DFT results

We ran first-order quasi-harmonic phonons in HSE06 (with r²SCAN's k-mesh correction) on columbite-type magnesium niobate (MgNb2O6) and found that its HSE06-calculated bulk modulus in the Reuss approximation at T = 300 K is 142.3 GPa, its HSE06 mean CLTE, 300 K to 1000 K is 8.3 ppm/K, its average linear thermal expansion coefficient at 300 K (HSE06) is 6.8 ppm/K, its thermodynamic Grüneisen parameter at 300 K calculated with the HSE06 hybrid functional is 1.10, its constant-pressure heat capacity C$_p$ at 300 K (HSE06) is 167.4 J/(mol K) and its thermal pressure coefficient γ$_V$ at 300 K calculated with HSE06 is 2.96 MPa/K. When Zr$_5$MnZn$_4$ [P4/mmm, #123] is calculated with r2SCAN meta-GGA, the energy above the convex hull is 31 meV/atom, the cohesive energy E$_c$ is 4.01 eV atom⁻¹, the density of states at the Fermi energy is 0.49 per eV per atom, the unrenormalized Sommerfeld coefficient γ$_0$ is 11.5 mJ/(mol K²) and the crystallographic density D$_x$ is 6.95 g cm⁻³. When B20 NiSi [P213] is calculated with PBEsol+DMFT, the Sommerfeld coefficient γ is 1.440 mJ/(mol K²). As measured, NiSi (Pnma) has a Sommerfeld coefficient of 1.73 mJ/(mol K²). When ordered VSe$_{1.5}$Te$_{0.5}$ [P$\bar{6}$m2, #187] (constrained to the Mo$_2$Se$_3$Te lattice) is calculated with PBEsol+DMFT, the Sommerfeld coefficient γ is 19.431 mJ/(mol K²). When Co2TiSi [Fm-3m] is calculated with r2SCAN meta-GGA, the vibrational entropy S$_{vib}$ at T = 50 K is 2.4 J/(mol K), the vibrational entropy S$_{vib}$ at T = 100 K is 17.6 J/(mol K), the vibrational entropy S$_{vib}$ at T = 200 K is 58.4 J/(mol K), the vibrational entropy S$_{vib}$ at T = 298 K is 91.2 J/(mol K), the vibrational entropy S$_{vib}$ at T = 600 K is 156.0 J/(mol K) and the vibrational entropy S$_{vib}$ at T = 1000 K is 206.0 J/(mol K). When Sc$_5$Pd$_2$Ga$_5$ [Immm, #71] is calculated with r2SCAN meta-GGA, the energy above the convex hull is 38 meV/atom, the cohesive energy E$_c$ is 4.29 eV atom⁻¹, the density of states at the Fermi energy is 0.66 per eV per atom, the unrenormalized Sommerfeld coefficient γ$_0$ is 18.7 mJ/(mol K²) and the crystallographic density D$_x$ is 5.93 g cm⁻³. We ran PBEsol+DMFT on HfCoP [P$\bar{6}$2m, #189] and found that its Sommerfeld coefficient γ is 4.737 mJ/(mol K²). We ran PBEsol+DMFT on a (1 1 0)-oriented LaTa$_2$Fe$_3$ surface [P4/mmm, #123] (6.4-Å-thick slab) and found that its Sommerfeld coefficient γ is 65.58 mJ/(mol K²). When Rb$_4$PaPu$_3$S$_8$ [R$\bar{3}$m, #166] is calculated with r²SCAN+rVV10, the energy above the convex hull is 0.0 meV/atom, the cohesive energy E$_c$ is 4.78 eV atom⁻¹, the density of states at the Fermi energy is 0.65 per eV per atom, the unrenormalized Sommerfeld coefficient γ$_0$ is 24.3 mJ/(mol K²), the crystallographic density D$_x$ is 5.70 g cm⁻³ and the formation energy with SOC is -1.892 eV atom⁻¹. We ran r2SCAN meta-GGA on Sc3GeN [P4/mbm] and found that its energy above the convex hull is 72 meV/atom, its cohesive energy E$_c$ is 5.45 eV atom⁻¹, its density of states at the Fermi energy is 0.56 per eV per atom, its unrenormalized Sommerfeld coefficient γ$_0$ is 6.55 mJ/(mol K²) and its crystallographic density D$_x$ is 4.45 g cm⁻³. We ran PET-OMAD-S (machine-learned potential) on CaCd2As2 [P-3m1] and found that its entropy at 298.15 K is 201.40 J/(mol K). When TiMn$_6$Al$_5$ [Immm, #71] is calculated with r2SCAN meta-GGA, the energy above the convex hull is 17 meV/atom, the cohesive energy E$_c$ is 3.81 eV atom⁻¹, the density of states at the Fermi energy is 0.47 per eV per atom, the unrenormalized Sommerfeld coefficient γ$_0$ is 13.4 mJ/(mol K²) and the crystallographic density D$_x$ is 4.98 g cm⁻³. We ran PBEsol+DMFT at 600 K with a fixed double counting on VCoAl$_2$ [P4/mmm, #123] (double counting: fixed, bands: pbesol, kelvin: 600) and found that its magnetic-ion share of the DMFT DOS at the gap edge where that share is smaller (0 if gapless or if a wide band sets the gap) is 0.00 % and its electronic heat capacity coefficient by DMFT is 6.8 mJ/(mol K²). When HfTaCAs [P-6m2] is calculated with r2SCAN meta-GGA, the energy above the convex hull is 13 meV/atom, the cohesive energy E$_c$ is 7.11 eV atom⁻¹, the density of states at the Fermi energy is 0.15 per eV per atom, the unrenormalized Sommerfeld coefficient γ$_0$ is 1.44 mJ/(mol K²), the crystallographic density D$_x$ is 12.47 g cm⁻³ and the formation energy with SOC is -0.911 eV atom⁻¹. We ran r2SCAN meta-GGA on Y2AgZnAs2O2 [P-4m2] and found that its energy above the convex hull is 76 meV/atom, its cohesive energy E$_c$ is 4.91 eV atom⁻¹, its density of states at the Fermi energy is 0.18 per eV per atom, its unrenormalized Sommerfeld coefficient γ$_0$ is 3.36 mJ/(mol K²) and its crystallographic density D$_x$ is 6.25 g cm⁻³. We ran r2SCAN meta-GGA on Ba$_2$PtAu$_6$Zn [C2/m, #12] and found that its energy above the convex hull is 97 meV/atom, its cohesive energy E$_c$ is 3.73 eV atom⁻¹, its density of states at the Fermi energy is 0.39 per eV per atom, its unrenormalized Sommerfeld coefficient γ$_0$ is 9.2 mJ/(mol K²), its crystallographic density D$_x$ is 11.72 g cm⁻³ and its formation energy with SOC is -0.546 eV atom⁻¹.